When Th₃Au₄ (R3̄) is calculated with DFT (r2SCAN) (remark: metallic, and in good metals electrons carry most of the heat), the Pugh's ratio B/G is 5.26, the longitudinal wave velocity is 3.09 km s⁻¹, the shear wave velocity is 1.20 km s⁻¹, the average sound velocity is 1.36 km s⁻¹, the Debye characteristic temperature is 139 K and the minimum lattice thermal conductivity κ_min is 0.36 W/mK.
We ran DFT (r2SCAN) on Ba6Nb2O11 (P1) and found that its Pugh's ratio B/G is 2.33, its longitudinal wave velocity is 4.83 km s⁻¹, its shear wave velocity is 2.52 km s⁻¹, its average sound velocity is 2.82 km s⁻¹, its Debye characteristic temperature is 322 K and its minimum lattice thermal conductivity κ_min is 0.81 W/mK.
We ran DFT (r2SCAN) on Ba₃Rh₄Zn₄ (I4̄3m) (remark: metallic, and in good metals electrons carry most of the heat) and found that its Pugh's ratio B/G is 2.27, its longitudinal wave velocity is 3.94 km s⁻¹, its shear wave velocity is 2.08 km s⁻¹, its average sound velocity is 2.32 km s⁻¹, its Debye characteristic temperature is 246 K and its minimum lattice thermal conductivity κ_min is 0.57 W/mK.
When IrPd₅ (Cmmm) is calculated with DFT (r2SCAN) (remark: metallic, and in good metals electrons carry most of the heat), the Pugh's ratio B/G is 2.92, the longitudinal wave velocity is 4.65 km s⁻¹, the shear wave velocity is 2.25 km s⁻¹, the average sound velocity is 2.53 km s⁻¹, the Debye characteristic temperature is 307 K and the minimum lattice thermal conductivity κ_min is 0.85 W/mK.
We ran DFT (r2SCAN) on SrZnGaGe₂ (I4̄m2) (remark: metallic, and in good metals electrons carry most of the heat) and found that its Pugh's ratio B/G is 2.29, its longitudinal wave velocity is 4.01 km s⁻¹, its shear wave velocity is 2.10 km s⁻¹, its average sound velocity is 2.35 km s⁻¹, its Debye characteristic temperature is 253 K and its minimum lattice thermal conductivity κ_min is 0.60 W/mK.
We ran DFT (r2SCAN) on ScHf₂Al₂ (P4/mbm) (remark: metallic, and in good metals electrons carry most of the heat) and found that its Pugh's ratio B/G is 1.49, its longitudinal wave velocity is 5.19 km s⁻¹, its shear wave velocity is 3.09 km s⁻¹, its average sound velocity is 3.42 km s⁻¹, its Debye characteristic temperature is 375 K and its minimum lattice thermal conductivity κ_min is 0.86 W/mK.
We ran DFT (r2SCAN) on CrPtGa (Cm) (remark: metallic, and in good metals electrons carry most of the heat) and found that its Pugh's ratio B/G is 2.39, its longitudinal wave velocity is 4.40 km s⁻¹, its shear wave velocity is 2.28 km s⁻¹, its average sound velocity is 2.55 km s⁻¹, its Debye characteristic temperature is 311 K and its minimum lattice thermal conductivity κ_min is 0.83 W/mK.
We ran DFT (r2SCAN) on Cu₂FeGeS₄ (Pmn2₁) and found that its Pugh's ratio B/G is 2.42, its longitudinal wave velocity is 5.40 km s⁻¹, its shear wave velocity is 2.79 km s⁻¹, its average sound velocity is 3.12 km s⁻¹, its Debye characteristic temperature is 351 K and its minimum lattice thermal conductivity κ_min is 0.87 W/mK.
When GeVSe3 (P21/m) is calculated with r²SCAN+rVV10 (remark: metallic, and in good metals electrons carry most of the heat), the Pugh's ratio B/G is 1.84, the longitudinal wave velocity is 3.54 km s⁻¹, the shear wave velocity is 1.99 km s⁻¹, the average sound velocity is 2.21 km s⁻¹, the Debye characteristic temperature is 236 K and the minimum lattice thermal conductivity κ_min is 0.54 W/mK.
Experiment gives ZnS (F-43m) a transverse speed of sound of 2.78 km/s (from the shear modulus and density). Experiment gives ZnS (phase not stated) a longitudinal speed of sound of 5.47 km/s and a Debye temperature of 336 K (from elastic constants extrapolated to 0 K). When ZnS (zinc(II) sulfide) (P6₃mc) is calculated with DFT (r2SCAN), the Pugh's ratio B/G is 2.20, the longitudinal wave velocity is 5.52 km s⁻¹, the shear wave velocity is 2.94 km s⁻¹, the average sound velocity is 3.29 km s⁻¹, the Debye characteristic temperature is 363 K and the minimum lattice thermal conductivity κ_min is 0.87 W/mK.
When BaCu₂O₃ (Cmmm) is calculated with DFT (r2SCAN), the Pugh's ratio B/G is 2.15, the longitudinal wave velocity is 5.24 km s⁻¹, the shear wave velocity is 2.81 km s⁻¹, the average sound velocity is 3.14 km s⁻¹, the Debye characteristic temperature is 379 K and the minimum lattice thermal conductivity κ_min is 1.0 W/mK.
We ran DFT (r2SCAN) on Zr₃Au₄Zn₂ (C2/m) (remark: metallic, and in good metals electrons carry most of the heat) and found that its Pugh's ratio B/G is 2.68, its longitudinal wave velocity is 4.09 km s⁻¹, its shear wave velocity is 2.04 km s⁻¹, its average sound velocity is 2.29 km s⁻¹, its Debye characteristic temperature is 262 K and its minimum lattice thermal conductivity κ_min is 0.67 W/mK.
Experiment gives Mg2GeO4 (Fd-3m) a longitudinal speed of sound of 8.54 km/s (spinel, polycrystal) and a transverse speed of sound of 4.9 km/s (spinel, polycrystal). We ran DFT (r2SCAN) on Mg2GeO4 (Fd-3m) and found that its Pugh's ratio B/G is 1.62, its longitudinal wave velocity is 8.58 km s⁻¹, its shear wave velocity is 4.99 km s⁻¹, its average sound velocity is 5.53 km s⁻¹, its Debye characteristic temperature is 764 K and its minimum lattice thermal conductivity κ_min is 2.2 W/mK.
We ran DFT (r2SCAN) on Zr₆MnCu (I4/mmm) (remark: metallic, and in good metals electrons carry most of the heat) and found that its Pugh's ratio B/G is 2.49, its longitudinal wave velocity is 4.66 km s⁻¹, its shear wave velocity is 2.39 km s⁻¹, its average sound velocity is 2.67 km s⁻¹, its Debye characteristic temperature is 291 K and its minimum lattice thermal conductivity κ_min is 0.70 W/mK.
We ran DFT (r2SCAN) on Sr₃OsO₆ (P1̄) and found that its Pugh's ratio B/G is 3.72, its longitudinal wave velocity is 4.91 km s⁻¹, its shear wave velocity is 2.18 km s⁻¹, its average sound velocity is 2.47 km s⁻¹, its Debye characteristic temperature is 299 K and its minimum lattice thermal conductivity κ_min is 0.86 W/mK.
When PdC10N2H8Br2Cl2 (P-1) is calculated with r²SCAN+rVV10, the Pugh's ratio B/G is 2.20, the longitudinal wave velocity is 3.01 km s⁻¹, the shear wave velocity is 1.60 km s⁻¹, the average sound velocity is 1.79 km s⁻¹, the Debye characteristic temperature is 223 K and the minimum lattice thermal conductivity κ_min is 0.61 W/mK.